1. Cu2ScZn (space group #225): r²SCAN bulk modulus B0 112 GPa
2. IrSbTh (space group #186): r²SCAN density 12.54 g/cm^3, formation energy ΔEcp relative to the most competing phases 68 meV per atom, cohesive energy of the solid 6.19 eV atom⁻¹, Fermi-level density of states 0.26 per eV per atom
3. S2SeTa2 (space group #11): r²SCAN electric field gradient Vzz at Se 1.93 ×10²¹ V/m², asymmetry parameter η of the Se EFG tensor 0.70
4. Ba4S3Te (space group #65), temp. 600 K: r²SCAN+rVV10 50% thermal conductivity accumulation frequency 31 cm⁻¹, 90% thermal conductivity accumulation frequency 84 cm⁻¹
5. F8GeNi2 (space group #12): r²SCAN+U distance to the convex hull 74 meV per atom, density 4.64 g/cm^3
6. monoclinic InSe, indium vacancy defect: r²SCAN+rVV10 with HSE06 band edges (remark: further charges may be stable) E_ZPL (electron capture, initial charge -1) 0.95 eV, Franck-Condon shift dFC for capture of an electron by a center of charge -1 0.62 eV, mean phonon energy Eph for capture of an electron by the -1 charge state 15 meV, Huang–Rhys factor (lower bound) for electron capture in the -1 charge state 41.3, classical barrier height Eb for radiationless electron capture at defect charge -1 0.04 eV
7. Co8Ge (space group #139): r²SCAN saturation magnetization 1.65 T, spin polarization at EF -57 %
8. Cd2S3SeZn2 (space group #156), at the lattice parameters of Mg2Zn2S3Se: HSE03 calculated band gap 2.33 eV
9. CaCo4Ga8 (space group #139): r²SCAN (remark: metallic, and in good metals electrons carry most of the heat) Pugh's ductility index (B/G) 1.58, longitudinal sound velocity 5.19 km/s, shear sound velocity 3.04 km/s, average elastic wave velocity vm 3.37 km/s, Debye temperature 413 K, minimum phonon thermal conductivity 1.1 W/m-K
10. CoSi3Zr2 (space group #194): r²SCAN heat of formation -0.68 eV atom⁻¹
11. Ni2Sc (space group #227): AM05 heat of formation -0.52 eV atom⁻¹ [measured: formation enthalpy = -129 kJ/mol (powder, direct synthesis calorimetry)]
12. CsSCN (space group Pnma), (100) surface, ending in S over CsC, from the bulk band edges: HSE06 surface IP 6.28 eV
13. NbRhZn2 (space group F-43m): r²SCAN NN Nb–Rh separation 2.67 Å, NN Nb–Zn separation 2.67 Å, NN Rh–Zn separation 2.67 Å
14. MnCo2InN (space group P4/mmm), +0.8% uniaxial strain along [001]: r²SCAN DOS within ~0.2 eV of EF 0.461 states/eV per atom, spin polarisation in the vicinity of the Fermi level -53.73 %, highest spin magnetic moment among all atomic sites 3.348 Bohr magnetons
15. Au5Ca2InPd2 (space group #127): r²SCAN average atomic basin volume of calcium from Bader analysis 13.2 Å³, average atomic basin volume of palladium from Bader analysis 18.0 Å³, average atomic basin volume of gold from Bader analysis 23.3 Å³, average atomic basin volume of indium from Bader analysis 19.1 Å³
16. brannerite-type ZnV2O6 (space group C2/m): r²SCAN modulus of rigidity (G) 37.5 GPa, E-modulus 93.2 GPa, Poisson's coefficient ν 0.24, density 4.36 g/cm^3, incompressibility K 28.2 GPa, universal anisotropy index A^U 5.7 [measured: bulk modulus = 129 GPa (monoclinic ambient phase, 300 K, high-pressure synchrotron powder XRD); ZnV2O6 (C2): density = 4350 kg/m³]